First-principles data

Crystal & Space group & System & measured & Functional & Result \\
\hline
CsRbCl2F8 & I-4 & - & - & r2SCAN shifted to the HSE06 gap & onset of direct absorption at 1 per μm 5.51 eV; calculated onset above band gap 0.22 eV; onset of direct absorption at 10 per μm 5.97 eV; direct absorption at 589 nm 0.00 per μm; efficiency of an ideal solar cell 0.5 μm thick by direct absorption 0.0 % \\
La4SnSeS2 & P2/m & - & - & HSE & calculated band gap with spin-orbit coupling 0.00 eV \\
MgGaAl$_{2}$ & No. 123 & - & - & r²SCAN & permittivity at 633 nm (ε1) -55; permittivity at 633 nm (ε2) 36 \\
LiMgAlF6 & P321 & - & - & r²SCAN & electron Frohlich coupling 3.47; electron polaron binding 269 meV; electron polaron mass 1.2 m_e; mean longitudinal polar phonon 74 meV \\
Cd$_{2}$TeS & No. 122 & (110)-oriented surface, terminated by Cd over TeS, from the bulk band edges & - & r2SCAN+rVV10 & surface ionization energy 5.8 eV \\
Sr$_{5}$PtAg & No. 11 & - & - & r²SCAN & states at Fermi level with spin-orbit coupling 0.72 per eV per atom \\
Y3RuO7 & Amm2 & - & - & r2SCAN and HSE06 & electronic permittivity 5.04; ionic permittivity 19.9; refractive index 2.24; birefringence 0.052; reflectance below the gap 0.147; electronic polarisability 19.2 Å³ per formula unit \\
PbCd$_{3}$Se$_{2}$Te$_{2}$ & No. 8 & - & - & r²SCAN & lowest optical phonon at the zone centre (negative if imaginary) 44.38 cm⁻¹ \\
CuAlTe2 & I-42d & - & thermal conductivity 0.032 W/(cm K) (chalcopyrite), thermal conductivity 5.6 W/(m K) (300 K, less the electrons' part) & r²SCAN & lattice thermal conductivity along a at 300 K by the Boltzmann equation in r2SCAN 9.84 W/(m K); lattice thermal conductivity along b at 300 K by the Boltzmann equation in r2SCAN 9.84 W/(m K); lattice thermal conductivity along c at 300 K by the Boltzmann equation in r2SCAN 9.71 W/(m K); free path beyond which half of the heat is carried at 300 K by the Boltzmann equation in r2SCAN 149.0 nm; mean lattice thermal conductivity with one isotope of each element at 300 K by the Boltzmann equation in r2SCAN 10.03 W/(m K); share of the heat-carrying phonons' scattering that is by four-phonon collisions at 300 K by the Boltzmann equation in r2SCAN 16.0 % \\
K$_{2}$Pb$_{2}$O$_{3}$ & No. 199 & - & - & r2SCAN shifted to the HSE06 gap + SOC & refractive index at long wavelengths 2.20; electronic permittivity 4.85; refractive index at 589 nm 2.44; onset of direct absorption at 1 per μm 1.87 eV; calculated onset above band gap 0.13 eV; onset of direct absorption at 10 per μm 2.96 eV \\
NaLaP$_{2}$Se$_{6}$ & No. 2 & - & - & r2SCAN+rVV10 & mean Bader basin volume (Na) 10.7 Å³; mean Bader basin volume (La) 21.8 Å³; mean Bader basin volume (P) 14.5 Å³; mean Bader basin volume (Se) 33.6 Å³ \\
Tc$_{2}$P$_{3}$ & No. 12 & - & - & HSE06 + SOC & undoped Seebeck coefficient (third, 300 K) 6 μV/K; undoped Seebeck coefficient (third, 600 K) 11 μV/K; undoped Seebeck coefficient (third, 900 K) 14 μV/K \\
K$_{3}$CePu$_{2}$Se$_{6}$ & No. 12 & - & - & r2SCAN+rVV10 & net moment 0.9 μB/atom \\
Cr2As & P-62m & - & - & r²SCAN & mean Bader charge (Cr) 0.70 e; mean Bader charge (As) -1.39 e \\
zircon (ZrSiO$_{4}$) & - & - & band gap 7.1 eV (estimate from synchrotron-excited luminescence spectra) & r²SCAN & calculated band gap 5.2 eV \\
Ni$_{4}$Rh$_{4}$Ga & No. 139 & - & - & r²SCAN & permittivity at 633 nm (ε1) -18; permittivity at 633 nm (ε2) 23 \\